- SiSe (silicon monoselenide) in Pnma, #62: vdW-DF3-opt2 energy of formation -0.1 eV/atom
- Cs₃RbV₂O₇ in C2/m, #12: r²SCAN shifted to the HSE06 gap onset of direct absorption at 1 per μm 5.21 eV, computed onset above band gap 0.03 eV, onset of direct absorption at 10 per μm 5.29 eV, direct absorption at 589 nm 0.00 per μm, efficiency of an ideal solar cell 0.5 μm thick by direct absorption 0.0 %
- Ag2HfF7 in Cmcm: DFT (r2SCAN) energy of formation -2.6 eV/atom
- MgV₂P₂O₁₀ in C2/m, #12, ε_[010] = -1%, uniaxial: DFT (r2SCAN) net moment 0.1 μB/atom
- Er(NO₃)₃ in P2₁/c, #14: r²SCAN+rVV10 energy of formation -1.1 eV/atom
- IrAu2Zn5 in I4/mmm: DFT (r2SCAN) states at Fermi level with spin-orbit coupling 0.24 per eV per atom
- Sc₅Mg₄Ag in P4/mmm, #123: DFT (r2SCAN) bulk modulus 56 GPa
- beta-PtI2 in P21/c: r²SCAN+rVV10 gap slope with pressure -99.5 meV/GPa, computed gap slope with log volume 1.76 eV, computed least direct gap slope with log volume 1.82 eV, hydrostatic bulk modulus 17.7 GPa
- BaAg₂SiSe₃S in P1, #1: r²SCAN+rVV10 volume 25 Å³/atom
- InPSe2S2 in C2/m: r²SCAN+rVV10 computed band gap 1.2 eV
- (101̄1)-oriented CaCu5-type lanthanum pentanickel surface, outermost layer a half layer of Ni, subsurface Ni and LaNi₂: DFT (r2SCAN) tensile surface stress averaged over directions 1.4 N/m
- Sc₃VRu₄ in P4/mmm, #123: DFT (r2SCAN) energy of formation -0.5 eV/atom
- Sr₄Ca₃Ag in P4/mmm, #123: DFT (r2SCAN) density 2.72 g/cm³
- Zn₃GaAlSe₆ in R3, #146, Ga on the Al site: DD-RSH-CAM transition level above valence band (+1/0) 0.04 eV, transition level below conduction band (+1/0) 3.09 eV
- FeNbTe₃ in P2₁/m, #11: r²SCAN+rVV10 mean phonon frequency 139 cm-1, Debye temperature of the mean phonon frequency 266 K, widest phonon gap 15 cm-1, zero point energy 25.8 meV/atom, isochoric specific heat at 298 K 0.225 J/(g K)
- SrGa₂As₂ in P2/m, #10: r²SCAN with HSE06 band edges p type limit above valence band -1.16 eV, n type limit below conduction band 0.06 eV
- MgGa₂Se₂S₂ in R3̄m, #166, Mg on the Ga site, in the growth environment that most promotes this defect: r²SCAN+rVV10 with HSE06 band edges formation energy with Fermi level in mid gap 0.57 eV
- MgTaCo₂ in P4/mmm, #123: DFT (r2SCAN) nearest neighbours (Ta–Co) 2.56 Å, nearest neighbours (Mg–Co) 2.78 Å
- Ta2Mn3Ru in P63/mmc, double counting: fixed, bands: pbesol, kelvin: 300: PBEsol+DMFT at 300 K with a fixed double counting magnetic ions' share of the states at the poorer edge of the gap by DMFT, taken as 0 if there is no gap or a wide band sets it 0.00 %
- Cu₂HgO₄ in I4₁/a, #88: DFT (r2SCAN) rms displacement along one axis at 0 K (Cu) 0.037 Å, rms displacement along one axis at 0 K (Hg) 0.033 Å, rms displacement along one axis at 0 K (O) 0.057 Å
- AgCoPuCl₆ in P3̄1c, #163: r²SCAN+U field gradient Vzz (Ag) -0.53 ×10²¹ V/m², field gradient's asymmetry (Ag) 0.51, field gradient Vzz (Co) 7.98 ×10²¹ V/m², field gradient's asymmetry (Co) 0.05, quadrupole coupling size (Co) 81.0 MHz, highest NQR line (Co) 17.4 MHz
- CsCdIrBr6 in P312: r²SCAN+rVV10 mean Bader basin volume (Cs) 39.5 Å³, mean Bader basin volume (Cd) 17.2 Å³, mean Bader basin volume (Ir) 16.4 Å³, mean Bader basin volume (Br) 35.7 Å³
- RuCo₄Ir₃ in Pmmm, #47: DFT (LDA) net moment 0.4 μB/atom
- Y₂NiRuAl in Imm2, #44: DFT (r2SCAN) reflectance (450 nm) 55 %, reflectance (550 nm) 53 %, reflectance (633 nm) 51 %, reflectance (650 nm) 51 %
- Mn₂Cu in P1̄, #2: DFT (r2SCAN) nearest neighbours (Cu–Cu) 2.52 Å, nearest neighbours (Mn–Mn) 2.52 Å
- PtSnSi in R-3m: DFT (r2SCAN) interband ε2 (3 eV) 12, interband ε2 (5 eV) 6.3
- TlBiCl₆ in P312, #149: rVV10 lowest optical phonon at the zone centre (negative if imaginary) 29.21 cm⁻¹
- LiMgPtAl in F4̄3m, #216: DFT (r2SCAN) density 7.07 g/cm³, energy above competing phases -3 meV/atom, cohesive energy 3.92 eV/atom, states at Fermi level 0.31 per eV per atom
- TlAlTe₂ in I4/mcm, #140: r²SCAN+rVV10 energy above hull 0.0 meV/atom, cohesive energy 3.33 eV/atom, density 6.52 g/cm³, formation energy with spin-orbit coupling -0.507 eV/atom
- Ba₂InBi₂ in Cmc2₁, #36: r²SCAN+rVV10 states at Fermi level with spin-orbit coupling 0.33 per eV per atom
- Zn₂PBr in I4̄2d, #122, ε_[001] = -0.5%, uniaxial: DFT-PBEsol lowest optical phonon at the zone centre (negative if imaginary) 47.00 cm⁻¹, mean electronic relative permittivity 6.717, long-wavelength refractive index (mean over directions) 2.592, birefringence (extraordinary less ordinary index) 0.039
- PdGe (palladium monogermanide) in Cmcm, #63: vdW-DF3-opt2 volume 17 Å³/atom; vs lab value: PdGe (Pnma): volume 15.75 Å³/atom (diffraction)